rVV10 run on Ba2CuO2Cl [R-3m], +1.5% [0001] uniaxial strain, lateral dimensions fixed finished: calculated smallest direct gap = 2.278 eV
DFT (PBEsol) run on Nowotny–Juza lithium zinc phosphide, uniaxial [111] strain of -2.25% finished: calculated smallest direct gap = 1.557 eV
DFT (PBE) run on HfTiO4 [I41/amd], on the lattice of HfSiO4 finished: calculated smallest direct gap = 4.065 eV
HSE06@PBE run on wurtzite GaN [P63mc], at 9 GPa finished: calculated smallest direct gap = 3.551 eV; vs observed: GaN (P63mc) at ambient pressure: band gap = 3.39 eV (bulk)
hybrid DFT (HSE06) run on rock-salt strontium selenide, uniaxial [001] strain of +0.75% finished: calculated smallest direct gap = 3.677 eV; vs observed: unstrained SrSe (NaCl type, Fm-3m): smallest direct gap = 4.47 eV (single crystal, 2 K, direct gap at X point)
hybrid DFT (HSE06) run on InN [F-43m] finished: calculated smallest direct gap = 0.404 eV; vs observed: band gap = 0.61 eV (zincblende, direct)
RPBE run on rutile-type silica, uniaxial [110] strain of -1% finished: calculated smallest direct gap = 5.486 eV; vs observed: unstrained SiO2 (P42/mnm): optical gap = 8.75 eV (single crystal, 290 K, optical absorption threshold)
DFT-LDA run on SnSSe, 2D sheet, bilayer, 0° twist, S atop Se finished: calculated smallest direct gap = 0.939 eV
HSE06@PBE run on cesium sodium indium chloride [Fm-3m] finished: calculated smallest direct gap = 4.560 eV; vs observed: optical gap = 4.9 eV (powder, UV-vis absorption)
DFT (PBEsol) run on tantalum pentoxide [Pmmn] finished: calculated smallest direct gap = 2.720 eV; vs observed: Ta2O5 (Amm2): band gap = 4.0 eV (powder, diffuse reflectance)
DFT-LDA run on Ge2SbAlSe5 [P3m1] finished: calculated smallest direct gap = 0.522 eV
DFT-LDA run on ordered GaSe0.5S0.5, 2D sheet, 2L, θ = 180°, Se atop Ga finished: calculated smallest direct gap = 1.749 eV